DFT-r2SCAN predicts that SrLa2SnO6 (R-3) has an elastic constant (C15) of -16.2 GPa. DFT-r2SCAN gives Ni4GeSi3 (Pm) a nearest neighbours (Ni–Si) of 2.26 Å and a nearest neighbours (Ni–Ge) of 2.32 Å. DFT-r2SCAN predicts that Mg6GaSn5 (P2/m) has a plasma frequency of 8.46 eV, a rms Fermi velocity of 12.8 ×10⁵ m/s, a resistivity times mean free path of 9.26 ×10⁻¹⁶ Ω m², a lowest plasma frequency of 7.45 eV, a highest plasma frequency of 9.48 eV and a resistivity times mean free path along best axis of 7.87 ×10⁻¹⁶ Ω m². DFT-r2SCAN predicts that zircon scandium vanadate (under an applied pressure of 8 GPa) (remark: without LO-TO splitting) has a highest zone-center phonon frequency of 981 cm⁻¹. As measured, ScVO4 (I41/amd) at ambient pressure has a highest zone-centre phonon of 914.2 cm⁻¹ (powder, Raman).